We ran r²SCAN on GdScO3 in Pnma (at 300 K) and found that its phononic part of the thermal conductivity is 4.0 W/mK, its phonon thermal conductivity of the isotopically pure crystal is 4.0 W/mK, its lattice thermal conductivity κL for 100 nm grains is 2.7 W/mK, its lattice thermal diffusivity (D_lat) is 1.5 mm²/s, its ρc_v is 2.65 MJ/(m³ K) and its heat-capacity-weighted phonon–phonon linewidth in per cent of frequency is 2.9. As measured, GdScO3 (Pnma) has a thermal conductivity of 3.5 W/(m K) (350 K, 3-omega).
We ran r2SCANh on ZnUZr22O24N16 in Pm and found that its enthalpy of formation is -2.84 eV/atom.
When kesterite copper manganese tin sulfide (fixed Cu2MgSnS4 cell) is calculated with HISS, the magnetic moment is 0.62 μB per atom. When unstrained Cu2MnSnS4 (I-42m) is measured, the saturation moment per atom is 0.5875 μB (in a saturating field, 1.4 K, vibrating-sample magnetometry).
When CoPd2NiSi4 in Pm is calculated with N12-SX, the average DOS within approximately ±0.2 eV of the Fermi level is 0.165 states/eV per atom.